## CdI2-type HfS2, sulfur monovacancy (V_{S}), optimal growth conditions for forming the defect
r²SCAN+rVV10 with HSE06 band edges results
remark: further charges may be stable
defect formation energy at the valence band maximum (q = +2): -0.50 eV
defect formation energy at the valence band maximum (q = +1): 0.98 eV

## Zn2Cd3S5(100) surface (space group No. 5), slab thickness = 8.9 Å
r²SCAN results
surface energy γ: 0.90 J/m^2

## Ru5V2As (space group No. 55)
r²SCAN results
ratio of absorption cross-section to particle volume for a small sphere suspended in water at wavelengths of 400 to 700 nm: 6.0 μm²/μm³
ratio of absorption cross-section to particle volume for a small sphere suspended in water at wavelengths of 700 to 1350 nm: 1.9 μm²/μm³

## La2W2O13Te2 (space group No. 2)
r²SCAN results
tellurium 5s occupation number per atom: 1.3
mean energy of the filled tellurium 5s states measured from the valence band edge: -7.76 eV
tellurium 5p occupation number per atom: 1.9
mean energy of the filled tellurium 5p states measured from the valence band edge: -3.85 eV
oxygen 2p occupation number per atom: 4.8
mean energy of the filled oxygen 2p states measured from the valence band edge: -2.32 eV

## MnMg3O4 (space group No. 47), -0.8% (010) biaxial strain
PBEsol results
a-axis lattice constant: 2.976 angstrom
cell parameter along the b axis: 4.286 angstrom
lattice parameter c: 6.003 angstrom
mass density: 4.161 g/cm^3
nearest-neighbor distance averaged over all atoms: 2.096 angstrom
minimum first-shell distance around Mn: 2.143 angstrom

## InScTe3 (space group No. 36)
rVV10 results
remark: doubtful: the gap is so narrow that the bands may be inverted
electron effective mass m*: 0.43 m_0

## Al13Pd2 (space group No. 2)
r²SCAN results
absorptive part of the interband relative permittivity at 3 eV: 15
absorptive part of the interband relative permittivity at 5 eV: 4.4

## BaGaNbO5 (space group C2/c)
HSE06+BSE results
ground-state direct-exciton binding energy: 0.748 eV
BSE refractive index at 589 nm: 2.250

## P63/mmc Ti2InN(0001) on Pmn21 Cu3PSe4(110)
r²SCAN+rVV10 results
smallest cross-interface atomic separation: 2.40 angstrom
interface dipole Δ: -0.04 eV

## Si0.15625Ge0.84375/Si0.78125Ge0.21875 interface on a (001) Si0.75Ge0.25 substrate
HSE06+SOC results
conduction band offset Ec(Si0.78125Ge0.21875) − Ec(Si0.15625Ge0.84375): -0.292 eV
valence band offset Ev(Si0.15625Ge0.84375) − Ev(Si0.78125Ge0.21875): 0.642 eV
theoretical energy gap of Si0.15625Ge0.84375: 0.673 eV
theoretical energy gap of Si0.78125Ge0.21875: 1.02 eV

## Cr2CaSrO8 (space group No. 119), conduction electrons
r²SCAN+SOC results
(S²σ/τ)_max at room temperature: 4.7 ×10¹⁰ W/(m K² s)
(S²σ/τ)_max at T = 600 K: 12 ×10¹⁰ W/(m K² s)
(S²σ/τ)_max at T = 900 K: 18 ×10¹⁰ W/(m K² s)

## AgGdGe (space group No. 189)
LAK results
heat of formation: -0.54 eV/atom

## titanite-type CaSi2O5
r²SCAN+rVV10 results
heat of formation: -3.19 eV/atom
lab value: CaSi2O5 (P-1): formation enthalpy = -2483 kJ/mol (by high-temperature oxide melt calorimetry)

## Sr4GaAl3 (space group Pmm2)
r²SCAN results
worst-axis ρ0λ: 54.5 ×10⁻¹⁶ Ω m²

## Sr6YFe(BO3)6 (space group R-3)
r²SCAN+U results
Sr-site Vzz: -5.10 ×10²¹ V/m²
quadrupole asymmetry parameter for strontium: 0.69
absolute value of eQV_zz/h at the strontium nucleus: 37.6 MHz
max. NQR freq. (Sr): 6.02 MHz
Y-site Vzz: -3.66 ×10²¹ V/m²
quadrupole asymmetry parameter for yttrium: 0.00

## SnLa2Sb (space group No. 63)
r²SCAN+rVV10 results
DOS(EF): 0.50 per eV per atom

## Au3CaSb2 (space group No. 71)
r²SCAN results
absorptive part of the interband relative permittivity at 3 eV: 12
absorptive part of the interband relative permittivity at 5 eV: 6.0

## H2S (space group No. 142)
r²SCAN+rVV10 shifted to the HSE06 gap results
ordinary-ray index of refraction at a wavelength of 589 nm: 1.63
refractive index along the c axis at 589 nm: 1.71
lab value: H2S (Pbcm): refractive index = 1.633 (film, at 670 nm, 80 K, two-angle laser interferometry)

## In3Sc4N7 (space group No. 160), -1.5% uniaxial deformation along [0001]
PBEsol results
E_strain: 2.802 meV/atom
uniaxial stress σ (positive in tension): -5.062 GPa

## Zn4Cd4S7Te (space group No. 6), lithium-on-zinc substitution (Li_{Zn}) (site 1 of 4), 1/8 substitution
r²SCAN results
a-axis lattice constant: 9.745 angstrom
cell parameter along the b axis: 3.941 angstrom
lattice parameter c: 9.721 angstrom
mean dopant–neighbour distance over the 4 closest atoms: 2.409 angstrom
change in average atomic volume: -0.281 %

## Sn2Pd5Mn3 (space group No. 166)
r²SCAN results
spin contribution to the total magnetic moment with SOC: 8.54 μB per formula unit

## RbNaCdSe2 (space group P3m1)
r²SCAN+rVV10 results
Rb-site Vzz: -2.63 ×10²¹ V/m²
quadrupole asymmetry parameter for rubidium: 0.00
absolute value of eQV_zz/h at the rubidium nucleus: 8.48 MHz
max. NQR freq. (Rb): 4.24 MHz
Na-site Vzz: 1.02 ×10²¹ V/m²
quadrupole asymmetry parameter for sodium: 0.00

## Ta2Mo5 (space group I4/mmm)
HISS results
lowest Γ-point phonon frequency excluding acoustic modes (imaginary reported as negative): 75.93 1/cm

## Cu9KSi4(110) surface (space group No. 140)
r²SCAN results
surface energy γ: 1.27 J/m^2